Nb6PtAl (Pm-3) was studied in r²SCAN, where its d ln μ/d ln V of the magnetic moment μ equals -0.68 and its B equals 192 GPa.
Y8In2Ga (C2/m) was studied in r²SCAN, where its d ln μ/d ln V of the magnetic moment μ equals 11.1 and its B equals 45.8 GPa.
Within r²SCAN+U, Ba3CuFe2O9 (P-3m1) is found to have a d ln μ/d ln V of the magnetic moment μ of 0.54 and a B of 139 GPa.
V4SiAs2 (I4/mcm) was studied in r²SCAN, where its d ln μ/d ln V of the magnetic moment μ equals 4.52 and its B equals 110 GPa.
Cr2Ni9Al (P4/mmm) was studied in r²SCAN, where its d ln μ/d ln V of the magnetic moment μ equals 2.38 and its B equals 194 GPa.
Within r²SCAN, Cu2ZnAlS4 (I-42m) is found to have a d ln μ/d ln V of the magnetic moment μ of 2.90 and a B of 84.0 GPa.
HfV2Mn3 (P4/mmm) was studied in r²SCAN, where its d ln μ/d ln V of the magnetic moment μ equals 1.42.
Ti4O3N (Pm-3m) was studied in r²SCAN, where its d ln μ/d ln V of the magnetic moment μ equals 5.40 and its B equals 229 GPa.
CrRhZnGa (F-43m) was studied in r²SCAN, where its d ln μ/d ln V of the magnetic moment μ equals 0.68 and its B equals 154 GPa.
AgV4Te8 (F-43m) was studied in r²SCAN+rVV10, where its d ln μ/d ln V of the magnetic moment μ equals 0.53 and its B equals 51.8 GPa.
Y5Ga6 (Cmmm) was studied in r²SCAN, where its d ln μ/d ln V of the magnetic moment μ equals -1.06 and its B equals 73.6 GPa.
CoNi2Pt (I-4m2) was studied in r²SCAN, where its d ln μ/d ln V of the magnetic moment μ equals 0.64.
SrLa6In5 (Immm) was studied in r²SCAN, where its d ln μ/d ln V of the magnetic moment μ equals 0.45 and its B equals 42.7 GPa.
Within r²SCAN, MnCo5Ga6 (Immm) is found to have a d ln μ/d ln V of the magnetic moment μ of 1.19 and a B of 165 GPa.
Ba2ScAs2 (Ibam) was studied in r²SCAN+rVV10, where its d ln μ/d ln V of the magnetic moment μ equals 3.09 and its B equals 41.9 GPa.
Within r²SCAN, Ca2FeRh2 (Immm) is found to have a d ln μ/d ln V of the magnetic moment μ of 0.37 and a B of 82.9 GPa.
Experimentally, VO2 (C2/m) has a bulk modulus of 129.1 GPa (nanostructure, X-ray diffraction in a diamond anvil cell). Within r²SCAN+U, VO2(M2) (C2/m) is found to have a d ln μ/d ln V of the magnetic moment μ of 0.72 and a B of 209 GPa.
Co2Pt2O7 (Fd-3m) was studied in r²SCAN+U, where its d ln μ/d ln V of the magnetic moment μ equals 1.01 and its B equals 171 GPa.
MnVTe4 (P2/m) was studied in r²SCAN+rVV10, where its d ln μ/d ln V of the magnetic moment μ equals 0.48 and its B equals 34.4 GPa.
La2CoAg (P2_1/m) was studied in r²SCAN, where its d ln μ/d ln V of the magnetic moment μ equals 2.94 and its B equals 43.6 GPa.
Sc2VInC (P4/mmm) was studied in r²SCAN, where its d ln μ/d ln V of the magnetic moment μ equals 1.48 and its B equals 113 GPa.
Within r²SCAN+rVV10, Er5Sb3 (P6_3/mcm) (remark: 4f moments left out) is found to have a d ln μ/d ln V of the magnetic moment μ of 3.20 and a B of 76.8 GPa.
Ba2Mg4Zn3Al (P-4m2) was studied in r²SCAN, where its d ln μ/d ln V of the magnetic moment μ equals -0.80 and its B equals 33.5 GPa.
Fe7Ir (P4/mmm) was studied in r²SCAN, where its d ln μ/d ln V of the magnetic moment μ equals 0.60 and its B equals 188 GPa.